formula & space group & case & method & remark & result & measured \\
\hline
tantalum arsenide & I4$_1$md, tetragonal & -1% uniaxial deformation along [100] & PET-OMat-S (machine-learned potential) & - & atomic volume 18 Å^3/atom & - \\
CaSnSb$_2$ & I4/mcm, tetragonal & - & HSE06 & - & bandgap calculated with spin–orbit coupling (SOC) 0.00 eV & - \\
Na$_3$SbSe$_3$ & P2$_1$3, cubic & - & r2SCAN+rVV10 & - & formation enthalpy -1.0 eV atom⁻¹ & - \\
TbFe3(BO3)4 & R32 & - & r2SCAN+U shifted to the HSE06 gap & 4f levels left out & photon energy at which the direct absorption coefficient reaches 1 μm⁻¹ 3.89 eV; computed absorption onset relative to the band gap 0.11 eV; photon energy at which the direct absorption coefficient reaches 10 μm⁻¹ 4.19 eV; direct contribution to the absorption coefficient at 589 nm 0.00 per μm; maximum theoretical PV efficiency for a 0.5-micrometer-thick absorber (direct absorption only) 0.1 % & - \\
Y$_3$MgSn$_2$ & P4$_2$/mmc, tetragonal & - & r2SCAN & the magnetic order is undecided & largest local moment 0.06 Bohr magnetons; magnetisation μ$_{0M}$ 0.02 T; Fermi-level spin polarization magnitude 34 %; energy change from FM to the most stable non-FM ordering 0.0 meV per magnetic atom & - \\
VPd2 on ZnO(0001) & - & - & r2SCAN with HSE06 band edges & this method failed its lab check & Schottky barrier Φ$_n$ -0.72 eV; Schottky barrier Φ$_p$ 3.22 eV & - \\
K$_4$V(CN)$_6$ & P2$_1$/c, monoclinic & - & r2SCAN & - & shortest C–N distance 1.17 Å; shortest V–C distance 2.12 Å; shortest K–N distance 2.77 Å & - \\
rock-salt CaTe & Fm-3m & - & r2SCAN+rVV10 & - & ρ 4.34 g/cm³; atomization energy per atom 4.28 eV atom⁻¹ & density 4.33 g/cm³ (B1), cohesive energy 662 kJ/mol (heats of formation) \\
HI & C2/c & - & r2SCAN+rVV10 & - & specific heat c$_v$ at 298 K 0.299 J/g·K & - \\
Cu3B6O12·H2O & Fdd2 & - & r2SCAN & - & net magnetization 0.1 Bohr magnetons per atom & - \\
Mg$_2$AlSbO$_6$ & R3, rhombohedral & - & r2SCAN & - & V$_{zz}$ at the Al nucleus 0.33 ×10²¹ V/m²; EFG asymmetry (Al) 0.00; magnitude of e²qQ/h at the Al site 1.15 MHz; highest pure quadrupole resonance frequency of aluminum 0.346 MHz; V$_{zz}$ at the Sb nucleus 0.57 ×10²¹ V/m²; EFG asymmetry (Sb) 0.00 & - \\
Ca$_2$Sb$_2$S$_5$ & P2$_1$/c, monoclinic & $\mathrm{Sb_{Ca}}$ defect, crystallographic site 4e, x/a = 0.11, y/b = 0.22, z/c = 0.31 & r2SCAN+rVV10 with HSE06 band edges & - & luminescence band width at 300 K for capture of a hole by the defect with charge 0 0.40 eV & - \\
(10-11) FeTi$_2$(PO$_4$)$_3$ surface & R-3c, rhombohedral & terminated by half a plane of PO$_2$, with O beneath & r2SCAN & - & tensile surface stress τ averaged over in-plane directions 0.8 N/m & - \\
hexagonal dysprosium oxide & - & - & PBE0 & without LO-TO splitting & highest optical phonon frequency at Γ 513 cm^-1 & Dy2O3 (Ia-3): highest zone-centre phonon 589 cm⁻¹ (powder, Raman) \\
Ti3CuO & Cmcm & - & r2SCAN & - & plasma frequency 2.82 eV; r.m.s. Fermi speed 2.29 ×10⁵ m/s; resistivity–mean free path product (ρλ) 15.7 ×10⁻¹⁶ Ω m²; smallest principal plasma frequency 1.70 eV; highest plasma frequency ω$_p$ in any direction 3.94 eV; ρλ along the most favorable axis 8.87 ×10⁻¹⁶ Ω m² & - \\
ordered Li$_3$As$_{0.5}$P$_{0.5}$ & P-6m2, hexagonal & - & PBEsol & - & atomic volume 15 Å^3/atom & - \\